Simulation summary

TlGaTe₂ (I4/mcm) was studied in r2SCAN, where its volume equals 32 Å³/atom. When TlGaTe2 (I4/mcm) is measured, the volume is 30.48 Å³/atom (diffraction).
Within r2SCAN, Zn₃Ga₂Se₆ (R3) is found to have a volume of 24 Å³/atom.
Within r2SCAN, Be2Zn4S5Se (P3m1) is found to have a volume of 18 Å³/atom.
Within r2SCAN, Mg7Ni2In2 (Immm) is found to have a volume of 19 Å³/atom.
Within r²SCAN+rVV10, Sr₈ON₃ (P6₃mc) is found to have a volume of 27 Å³/atom.
Within Stillinger-Weber (force field), Zn4SSeTe2 (I-42m) is found to have a volume of 25 Å³/atom.
Hf₃Rh₂Pt (P4/mmm) was studied in SOGGA11, where its volume equals 18 Å³/atom.
Cr5Fe3 (Cmmm) was studied in MEAM (force field), where its volume equals 12 Å³/atom.
Within r2SCAN, BeTe (F-43m) is found to have a volume of 23 Å³/atom.
Within PET-OMAD-S (machine-learned potential), YGaN2 (P-4m2) (+0.5% uniaxial strain along [100]) is found to have a volume of 14 Å³/atom.
MoN₂ (P6₄22) was studied in MACE-MPA-0 (machine-learned potential), where its volume equals 21 Å³/atom.
Within r²SCAN+rVV10, C₆₉N₄ (R3) is found to have a volume of 9 Å³/atom.